paramontroseite VO₂ | r2SCAN+U | hole effective density of states (Nv) at 300 K: 5.3e+20 per cm³ | separation of the two highest valence bands in the VBM spin channel: 0.00 eV | energy spacing ΔE between the α- and β-spin valence-band tops: 1.33 eV
SrLa3Mn3CrO12 (space group R3) | r2SCAN+U | net magnetization: 0.40 T
P-31m Ta2N(0001) on Fm-3m LaN(100) | r2SCAN+rVV10 | minimum distance across the interface d_min: 1.97 Å | interface dipole: 2.88 eV
Ca₂MgZn₄In₃ intermetallic (space group P-4m2, tetragonal) | r2SCAN | interband contribution to ε_2 at 0.5 eV: 57 | interband contribution to ε_2 at 0.75 eV: 26 | interband contribution to ε_2 at 1 eV: 16 | interband contribution to ε_2 at 1.25 eV: 14 | interband contribution to ε_2 at 1.5 eV: 14 | interband contribution to ε_2 at 2 eV: 22
Li₂PuBr₆ (lithium plutonium bromide) (space group P-31c, trigonal) | r2SCAN+rVV10 | Li–Br nearest-neighbor distance: 2.74 Å | Pu–Br nearest-neighbor distance: 2.76 Å
c-Zr3N4 (space group I-43d), -0.5% biaxial strain in the (110) plane | PBEsol | atomic volume: 10.7 Å^3/atom [measured: unstrained Zr3N4 (I-43d): volume = 10.94 Å³/atom (diffraction)]
perovskite NdGaO₃, (121)-oriented surface | r2SCAN | surface energy: 1.34 J/m^2
K₅PaO₅ (potassium protactinium oxide) (space group C2/m, monoclinic) | r2SCAN | O 2p orbital occupancy per atom: 5.0 | band center ε_2p − E_VBM of occupied O states: -1.10 eV
C4 K1 N3 (space group P-1, triclinic) | r2SCAN shifted to the HSE06 gap | n_∞: 1.63 | ion-clamped dielectric constant: 2.67 | refractive index at a wavelength of 589 nm: 1.66 | optical birefringence (λ → ∞): 0.362 | birefringence (λ = 589 nm): 0.395 | V_d: 29
sulvanite-type Cu₃VTe₄, F incorporated on the Te sublattice | r2SCAN+rVV10 with HSE06 band edges | (+/0) defect level above the top of the valence band: 0.36 eV | (+/0) defect level below the bottom of the conduction band: 0.74 eV | (0/-) defect level above the top of the valence band: 0.74 eV | (0/-) defect level below the bottom of the conduction band: 0.36 eV
Hf₃TiSn₂C₂ (hafnium titanium tin carbide) (space group P3m1, trigonal) | r2SCAN | real part of the dielectric constant at a wavelength of 633 nm: 4.3 | ε_2 at 633 nm: 16
Ag2 Ga2 Se1 Te3 (space group C2, monoclinic) | Boltzmann equation in r2SCAN+rVV10 | coherence fraction κ_C/(κ_P + κ_C) at 300 K from r2SCAN BTE calculations: 8.81 % | κ_L,max/κ_L,min at 300 K (r2SCAN, BTE): 1.15 | smallest eigenvalue of the κ_L tensor at 300 K (r2SCAN-BTE): 0.96 W/(m K) | average phonon linewidth-to-frequency ratio at 300 K from the Boltzmann transport equation with r2SCAN: 4.05 % | average lattice thermal conductivity at 300 K (r2SCAN+rVV10): 1.05 W/(m K)
Rh₅Cd intermetallic (space group P4/mmm, tetragonal), uniaxially strained by -1.2% along [110] | HSEsol | atomic volume: 14.0 Å^3/atom
rutile SnO₂, O interstitial | r2SCAN with HSE06 band edges | zero-phonon line energy E_ZPL for capture of an electron by the defect with charge +1: 2.07 eV | relaxation energy for electron capture in charge state +1: 0.79 eV | average vibrational quantum for electron capture by a centre of charge +1: 62 meV | lower bound on the Huang–Rhys factor S for electron capture in charge state +1: 12.8 | classical nonradiative multiphonon (NMP) barrier for electron capture in charge state +1: 0.52 eV | emission maximum assuming radiative electron capture by a center of charge +1: 1.28 eV
CoGa₅ intermetallic (space group I4/mcm, tetragonal), (001)-oriented surface, outermost layer Ga, subsurface 2 Ga | r2SCAN | vacuum work function: 4.97 eV
Mg₂IrAu intermetallic (space group I4/mmm, tetragonal) | r2SCAN | Drude plasma frequency: 6.58 eV | RMS Fermi velocity: 10.6 ×10⁵ m/s | resistivity–mean free path product (ρλ): 12.5 ×10⁻¹⁶ Ω m² | minimum plasma energy ħω_p: 6.18 eV | maximum plasma frequency: 7.29 eV | figure of merit ρλ along the optimal transport axis: 9.51 ×10⁻¹⁶ Ω m²
Y3ScPd4 (space group Pmmm) | r2SCAN | colour parameter L*: 75 | color coordinate a*: 6 | b* value: 16 | C* (CIELAB color): 17
Eu3Ga2P4 (space group C2/c) | r2SCAN | atomic volume: 23.5 Å^3/atom [measured: volume = 24.00 Å³/atom (90 K, diffraction)]
Y₃PtAl₃Ge₂ (yttrium platinum aluminum germanide) (space group P-62m, hexagonal) | r2SCAN | interband contribution to ε_2 at 3 eV: 18 | interband contribution to ε_2 at 5 eV: 9.2
SiGeS4 (space group I41/a) | M11-L | m_e*: 0.35 m_0
Ca₂NiTaO₆ (calcium nickel tantalum oxide) (space group P2₁/m, monoclinic) | r2SCAN+U | formation energy per atom: -2.78 eV/atom
Cu₂GaAlSe₄ (copper gallium aluminum selenide) (space group I-4, tetragonal), temperature: 300 | Boltzmann equation in the hybrid HSE06 | direction-averaged lattice thermal conductivity κ_lat at 300 K from the HSE06 phonon BTE: 5.99 W/(m K) | min. principal κ_L (300 K, BTE, HSE06): 5.76 W/(m K) | κ_L anisotropy (max/min) at 300 K from the HSE06 phonon BTE: 1.12 | mode-averaged relative phonon linewidth ⟨Γ/ω⟩ (HSE06 + BTE, 300 K): 2.03 % | proportion of lattice thermal conductivity due to interband phonon tunnelling at 300 K (Boltzmann transport, HSE06): 1.74 %
Au11 Mg6 Re1 Sc6 Sn12 (space group Pm, monoclinic) | r2SCAN | E-modulus: 93 GPa
Pd₅Ga intermetallic (space group Pmmn, orthorhombic) | r2SCAN | θ_D from the mean sound velocity: 198.0 K
Se4 Sn1 Te1 (space group C2/m, monoclinic) | r2SCAN + spin-orbit coupling (remark: The undoped crystal's own electrons and holes change the coefficient by 10 μV/K or more up to 10¹⁸ per cm³ at 300 K, up to 10¹⁹ at 600 K and up to 10²⁰ at 900 K, and the second set's often at heavier doping and lower temperature too. Those values, of which some even have their sign reversed, hang on the gap, and on giving electrons and holes the same relaxation time. r2SCAN usually makes a gap too narrow. HSE06 gives these bands a gap of 0.47 eV) | smallest eigenvalue of the σ/τ tensor at zero doping and 300 K: 0.024 ×10¹⁸ per Ω m s | smallest eigenvalue of the σ/τ tensor at zero doping and 600 K: 0.55 ×10¹⁸ per Ω m s | smallest eigenvalue of the σ/τ tensor at zero doping and 900 K: 1.9 ×10¹⁸ per Ω m s
SrLaGaGe (strontium lanthanum gallium germanide) (space group Amm2, orthorhombic) | r2SCAN | interband contribution to ε_2 at 3 eV: 12 | interband contribution to ε_2 at 5 eV: 8.1
N1 S1 Y2 (space group R-3m, rhombohedral) | r2SCAN | spectral reflectance R(λ) at 450 nm: 9 % | spectral reflectance R(λ) at 550 nm: 25 % | spectral reflectance R(λ) at 633 nm: 50 % | spectral reflectance R(λ) at 650 nm: 52 %
BaZnIn intermetallic (space group P-6m2, hexagonal) | r2SCAN | ρλ product along the least favorable axis: 52.0 ×10⁻¹⁶ Ω m²
Mg₄In₃ intermetallic (space group P6₃/m, hexagonal) | HSE06 | density of states within about 0.4 eV of the Fermi energy: 0.375 states/eV per atom
Ba1 Mo1 O8 Tl2 W1 (space group R3m, rhombohedral) | r2SCAN | theoretical band gap E_g: 4.03 eV
ordered InAs₀.₈P₀.₂ (space group Imm2, orthorhombic) | MACE-MPA-0 (machine-learned potential) | aggregate shear-wave velocity V_S: 2.073 km s⁻¹ | θ_D from the mean sound velocity: 225.0 K
Mg₆Au₅Sn intermetallic (space group Immm, orthorhombic) | r2SCAN | incompressibility: 83 GPa